Computed values

At the r2SCANh level, δ-cesium lead iodide shows an energy of formation of -1.23 eV/atom. Measurements on CsPbI3 (Pnma) find a formation enthalpy of -538.9 kJ/mol (solution calorimetry in DMSO).

According to r2SCAN+rVV10, the thallium thulium selenide Tl3TmSe3 in #11 has an energy of formation of -1.09 eV/atom.

At the HSE06 level, L10 NiFe in #123 (remark: doubtful: it includes the strain energy of another functional's geometry) shows an energy of formation of -0.17 eV/atom.

According to GGA-PBEsol, TaSnSi6C4Ge4 in Amm2 has an energy of formation of 0.31 eV/atom.

According to LDA, C2SbO3 in C2/m (remark: doubtful: it includes the strain energy of another functional's geometry) has an energy of formation of -1.01 eV/atom.

According to LDA, the zirconium palladium silicide Zr2PdSi2 in #71 has an energy of formation of -1.02 eV/atom.

At the r2SCAN+rVV10 level, the calcium yttrium titanium oxide Ca3YTi4O12 in #229 shows an energy of formation of -3.45 eV/atom.

According to BLYP, AuInGa4Se8 in P-42m has an energy of formation of -0.55 eV/atom.

At the r²SCAN level, a random solid solution of Ta0.75V1.25O5 in #15 shows an energy of formation of -2.66 eV/atom.

According to r2SCAN+rVV10, the mercury cadmium selenide HgCd2Se3 in #9 has an energy of formation of -0.56 eV/atom.

At the HSE06 level, CoPt2Cu3 intermetallic in #47 shows an energy of formation of -0.27 eV/atom.

At the r2SCAN+rVV10 level, the tin bismuth arsenide SnBiAs in #12 shows an energy of formation of 0.03 eV/atom.

According to r²SCAN, HfZnGa intermetallic in #12 has an energy of formation of -0.44 eV/atom.

According to r²SCAN, Na2Cr3Te2Se4 in C2/m has an energy of formation of -0.87 eV/atom.

According to r²SCAN, RhPt4Zn5 intermetallic in #123 has an energy of formation of -0.58 eV/atom.

According to PET-OMAD-S (machine-learned potential), MgAg2SiSe4 in #31 has an energy of formation of -0.48 eV/atom.